Calculations on Co6Pd3PtNi6 (Fmm2) with r²SCAN yield a net magnetic moment μ of 1.11 Bohr magnetons per atom.
Calculations on a (110)-oriented Cs3TbF6 surface (Fm-3m) (outermost layer 2 F, subsurface Cs3TbF2, from the bulk band edges) with HSE (remark: 4f levels left out) yield an E_vac − E_CBM of 0.62 eV.
Calculations on molybdenum ([001] axis strained uniaxially by -1.2%) with r²SCAN yield a mean atomic volume of 15.6 Å³/atom. When unstrained Mo (Im-3m) is measured, the volume is 15.58 Å³/atom (diffraction).
With r²SCAN, we obtain for Bi2O3 (P21/c) (at 300 K) a median mean free path of heat-carrying phonons of 12 nm, a median phonon group velocity (heat-carrying modes) of 1.5 km s⁻¹ and a median relaxation time τ of the heat carriers of 7.7 ps.